Simulation summary

Within r²SCAN+D3(BJ), GaLaO2S in P4mm, #99 is found to have a mean atomic volume of 16.7 Å³/atom.
Br6SrTe in C2/m, #12 was studied in r²SCAN+rVV10, where its mean atomic volume equals 34.8 Å³/atom.
Experimentally, H8MnN4S4Sb2 (C2/c) has a volume of 13.35 Å³/atom (293 K, diffraction). H8MnN4S4Sb2 in C2/c, #15 was studied in r²SCAN+rVV10, where its mean atomic volume equals 13.1 Å³/atom.
Within r²SCAN+rVV10, CuP2PdV in Pmn21, #31 is found to have a mean atomic volume of 13.6 Å³/atom.
IrO5V in C2/c, #15 was studied in r²SCAN+U, where its mean atomic volume equals 13.1 Å³/atom.
Within DFT (r2SCAN), As4Ga5Sb in Cm, #8 is found to have a mean atomic volume of 23.9 Å³/atom.
Al3MgO in P3m1, #156 (treated as non-magnetic) was studied in DFT (r2SCAN), where its mean atomic volume equals 13.8 Å³/atom.
Experiment gives unstrained Ag2O3 (Fdd2) a volume of 12.36 Å³/atom (diffraction). Ag2O3 in Fdd2, #43 ((100) plane strained biaxially by -3%) was studied in MACE-MPA-0 (machine-learned potential), where its mean atomic volume equals 12.9 Å³/atom.
Within r²SCAN+rVV10, Ca5O6Sr in C2/m, #12 is found to have a mean atomic volume of 14.2 Å³/atom.
Ca2Al3Hf18N23 in R3m was studied in DFT (r2SCAN), where its mean atomic volume equals 11.7 Å³/atom.
Cd4SnSe5 in I4/mmm was studied in DFT (r2SCAN), where its mean atomic volume equals 23.8 Å³/atom.
Within DFT (LDA), ThCr2Si2-type SrCo2Si2 in I4/mmm (+1% biaxial strain in the (001) plane) is found to have a mean atomic volume of 15.7 Å³/atom.
Within DFT (r2SCAN), Ba3Lu2O9W in P-3m1, #164 is found to have a mean atomic volume of 15.0 Å³/atom.
In experiments on CoO6V2 (C2), the volume is 11.12 Å³/atom (diffraction). Within r²SCAN+U, CoO6V2 in Amm2, #38 is found to have a mean atomic volume of 14.8 Å³/atom.
Within DFT (r2SCAN), Hf3Pt5 in Pbam, #55 is found to have a mean atomic volume of 17.4 Å³/atom.
Within DFT-PBEsol, AgBeGeLiS4 in I-4, #82 is found to have a mean atomic volume of 18.5 Å³/atom.
Within DFT-PBEsol, Ge4Hf3Pd4Zr in Pm, #6 ((001) plane strained biaxially by -1%) is found to have a mean atomic volume of 16.3 Å³/atom.
Within DFT (r2SCAN), Si2Sm2Tm in P4/mbm, #127 is found to have a mean atomic volume of 24.4 Å³/atom.
Within DFT (r2SCAN), AlFe4Y in F-43m, #216 is found to have a mean atomic volume of 15.0 Å³/atom.
Within DFT (r2SCAN), S8Ti4V in R-3m, #166 is found to have a mean atomic volume of 18.4 Å³/atom.
O5RhSr2 in Pnma, #62 was studied in DFT (r2SCAN), where its mean atomic volume equals 13.3 Å³/atom.
HfLaSe5Y in P21/c, #14 was studied in r²SCAN+rVV10, where its mean atomic volume equals 24.0 Å³/atom.
Within DFT-PBEsol, Ca4Pt in P2/m, #10 is found to have a mean atomic volume of 35.3 Å³/atom.
MoNi2Al in P4/mmm was studied in DFT-PBEsol, where its mean atomic volume equals 12.2 Å³/atom.